First-principles data

- CaFSe2Y (P4/nmm): DFT-r2SCAN vibrational Helmholtz energy A_vib at 50 K 30 meV per atom, vibrational Helmholtz energy A_vib at 100 K 26 meV per atom, vibrational Helmholtz energy A_vib at 200 K 6 meV per atom, vibrational Helmholtz energy A_vib at 298 K -24 meV per atom, vibrational Helmholtz energy A_vib at 600 K -161 meV per atom, vibrational Helmholtz energy A_vib at 1000 K -402 meV per atom
- O2SScY (P4mm), electrons in the conduction band: r2SCAN + spin-orbit coupling Seebeck coefficient at 300 K and a carrier concentration of 1e+18 cm⁻³ -540 μV K⁻¹, Seebeck coefficient at 300 K and a carrier concentration of 1e+19 cm⁻³ -344 μV K⁻¹, Seebeck coefficient at 300 K and a carrier concentration of 1e+20 cm⁻³ -161 μV K⁻¹, Seebeck coefficient at 300 K and a carrier concentration of 1e+21 cm⁻³ -54 μV K⁻¹
- F6MnNb (Fm-3m): r2SCAN+U slope of Eg versus pressure -13.0 meV/GPa, computed slope of Eg versus the natural logarithm of volume 0.98 eV, computed rate of change of the minimum vertical gap with the natural logarithm of volume 0.95 eV, fractional change in magnetic moment per fractional change in volume 0.10, hydrostatic bulk modulus 75.2 GPa
- Ho2Li3PmTe6 (C2/m): r2SCAN+rVV10 shifted to the HSE06 gap (remark: 4f levels left out) computed absorption onset energy minus bandgap 1.25 eV, absorption threshold for vertical transitions at α = 10 μm⁻¹ 2.82 eV, coefficient of direct absorption for 589 nm light 0.00 per μm, photovoltaic efficiency limit of a 0.5 μm film from direct optical transitions 4.7 %
- Ca3In5Pt (P-62m): DFT-r2SCAN (remark: metallic, and in good metals electrons carry most of the heat) bulk-to-shear modulus ratio 1.74, longitudinal speed of sound 3.75 km/s, transverse speed of sound 2.14 km/s, vm 2.38 km/s, ΘD 242 K, lower limit of lattice thermal conductivity 0.52 W/m-K
- AcPdTl (Pnma): DFT-r2SCAN atomic volume 26.4 Å³ per atom
- GdPt (Pnma): RPBE ΔHf -1.21 eV atom⁻¹ [observed: formation enthalpy -218.6 kJ/mol (powder, direct synthesis calorimetry)]
- Ag3BiCd2O6 (C2/m), Cd on Bi's site, in equilibrium with the phases into which the crystal would decompose: r2SCAN with HSE06 band edges (remark: further charges may be stable) defect formation energy with EF halfway between the VBM and CBM 3.61 eV
- BaZn3 (Pmmn): DFT-r2SCAN superconducting Tc for a Coulomb pseudopotential of 0.10 3.7 K, superconducting Tc for a Coulomb pseudopotential of 0.16 2.0 K
- Br6HfLi2 (P-31c): r2SCAN + spin-orbit coupling spin splitting of the valence band 0.00 meV, valence-band spin-splitting coefficient α 0.00 eV Å, spin-splitting energy ΔE (CB) 0.00 meV, CB spin-splitting coefficient α 0.00 eV Å
- Y2Ru5ZnB2 (P4/mbm): DFT-r2SCAN ΔHf -0.38 eV atom⁻¹
- C2Sc4SeTe (P-6m2): DFT-r2SCAN DOS at EF with SOC 0.19 per eV per atom
- ordered Hg0.25Zn0.75Se (P-43m), with the lattice vectors of HgZn3S4: DFT-HSE06 computed band gap 2.10 eV
- amorphous Sc0.5Zr0.5O1.5N0.17 on GaN: dielectric-dependent PBE0 (remark: a learned potential made the glass) computed band-gap energy of the gate insulator 4.807 eV
- O8RbS2Sb (R32): DFT-r2SCAN shortest S–O bond length 1.45 angstrom, shortest Sb–O bond length 2.30 angstrom, shortest Rb–O bond length 3.01 angstrom
- pseudocubic Si3P4 (P-43m): DFT-PBEsol ΔHf -0.13 eV atom⁻¹
- Au3Hf3Rh2 (P-62m): DFT-r2SCAN computed band gap 0.00 eV
- amorphous O66.67Zr33.33, Na(i), average over sites, Fermi level at the valence band maximum, chemical potential of Na set to bcc metal: DFT-r2SCAN (remark: the same calculation in HSE06 failed its lab check; a learned potential made the glass) ΔEf (charge state +1) -3.32 eV, ΔEf (charge state 0) 0.37 eV
- AlPtSc (Pnma): DFT-r2SCAN magnetic moment 0.00 Bohr magnetons per atom
- PtRh2V (P4/mmm): DFT-r2SCAN unsigned on-site spin magnetic moment (V, w/ SOC) 0.79 μB
- B2 NiGa (Pm-3m), (110) surface, no spin: DFT-PBEsol electron work function 4.83 eV
- Ce3K4O8V (R-3m): r2SCAN+U magnetic moment 0.31 Bohr magnetons per atom
- CdCs2F6Tl2 (C2/m): DFT-r2SCAN E_hull 79 meV per atom, cohesive energy 3.46 eV atom⁻¹, crystallographic density Dx 5.54 g/cc, SOC-corrected formation energy -2.344 eV atom⁻¹
- antiperovskite GeOSr3 (Pnma): r2SCAN+rVV10 r2SCAN-BTE phonon thermal conductivity at 300 K, maximised over all directions 2.08 W/m-K
- GaV12Zn3 (Pmmm): DFT-r2SCAN ⟨V_Bader⟩(V) 12.7 Å^3, ⟨V_Bader⟩(Zn) 16.4 Å^3, ⟨V_Bader⟩(Ga) 17.6 Å^3
- CrSnTe8V3 (R3m): r2SCAN+rVV10 μ_0M_s 0.28 T, spin polarization at the Fermi level 74 %
- Cu4MnSe4 (I-42m): DFT-r2SCAN atomic volume 19.4 Å³ per atom
- PtSi3Zr (P2/m): DFT-r2SCAN interband contribution to ε2 at 3 eV 18, interband contribution to ε2 at 5 eV 12
- Mg3O8V2 (R-3m), H(O) (3-fold site), 1-in-32 replacement: DFT-PBEsol net spin magnetisation per cell 1 μB, largest local magnetic moment (spin contribution) 0.696 μB
- Ag7Mg2Sb2Zn (Cmmm), Sb-121 Mossbauer data: DFT-r2SCAN isomer shift (IS) at the Sb site relative to InSb -0.08 mm/s, e²qQ for Sb -8.81 mm/s, antimony electric field gradient (Vzz) 20.1 ×10²¹ V/m², asymmetry parameter η of the Sb EFG tensor 0.35
- CsTa3O6(SeO3)2 (P-3m1), F on O's site, site 6i at 0.17 0.83 0.39, in the growth that favours it most: r2SCAN with HSE06 band edges formation energy (charge +1, Fermi level at VBM) -2.35 eV, formation energy (charge 0, Fermi level at VBM) 1.78 eV
- O4Sb2Sr (C2/m), temp. 300 K: r2SCAN+rVV10 third-order force as a percentage of the second-order force for classical thermal displacements 16, percentage contribution of four-phonon processes to the scattering of heat-carrying phonons 7, wave-like tunneling share of κL in percent 8